Computed values

Compound; Symmetry; System; Theory; Remark; Result; lab value
MgGa4S7; Pmn2_1, orthorhombic; -; DFT-r2SCAN; -; bulk modulus 29 GPa; -
monoclinic ZrO2; P2_1/c, monoclinic; complex formed by Sr replacing Zr and Mg replacing Zr; PBE0; the host may rearrange around Mg_Zr–Sr_Zr(-2); metastable transition level above valence band (-1/-2) 1.49 eV; -
CuAsN2; Fdd2, orthorhombic; I-4 order; RPA@r2SCAN; -; energy relative to the I-42d order -0.188 meV/atom; -
K4CuP2S8; P-1, triclinic; -; r2SCAN+rVV10; -; magnetic moment 0.00 μB/atom; -
ordered Hf0.5Ti0.5Ni; R-3m, rhombohedral; -; DFT-r2SCAN; -; "mean Bader basin volume (Hf) 14.4 Å³; mean Bader basin volume (Ti) 10.5 Å³; mean Bader basin volume (Ni) 17.5 Å³"; -
Na2PdO2; Immm, orthorhombic; Cl replacing O; r2SCAN with HSE06 band edges; further charges may be stable; "unpaired electrons (charge +1) 0.00; unpaired electrons (charge 0) 1"; -
SrO2; I4/mmm, tetragonal; compare: structure; DFT-PBEsol; -; "volume in PBEsol 13.61 Å³ per atom; formation energy in PBEsol -1.974 eV per atom"; volume 13.76 Å³/atom (diffraction), formation enthalpy -633.6 kJ/mol (298 K, Kubaschewski thermochemical tables)
chalcopyrite CdGeAs2; -; at 2 GPa; DFT-r2SCAN; -; volume 24.6 Å³/atom; -
C11H8N3NiS4; P-1, triclinic; -; r2SCAN+rVV10; -; formation energy 0.07 eV/atom; -
CoP3O9; P-1, triclinic; -; r2SCAN+U; -; "energy above hull 48 meV/atom; density 3.13 g/cm³"; -
Ca2Pt7AlSi3; I-4m2, tetragonal; -; DFT-r2SCAN; -; "electrons per atom (filled shells, Pt 5d) 9.1; band centre from the Fermi level (filled shells, Pt 5d) -3.88 eV; electrons per atom (filled shells, Al 3p) 2.2; band centre from the Fermi level (filled shells, Al 3p) -4.79 eV; electrons per atom (filled shells, Si 3p) 3.0; band centre from the Fermi level (filled shells, Si 3p) -4.08 eV"; -
melt-quenched amorphous Al40O60; -; interstitial Mg atom; DFT-HSE06; "this method missed its lab check; a learned potential made the glass"; "standard deviation over sites of the vertical level above valence band (charge +1 to +2) 0.33 eV; standard deviation over sites of the vertical level above valence band (charge 0 to +1) 0.95 eV"; -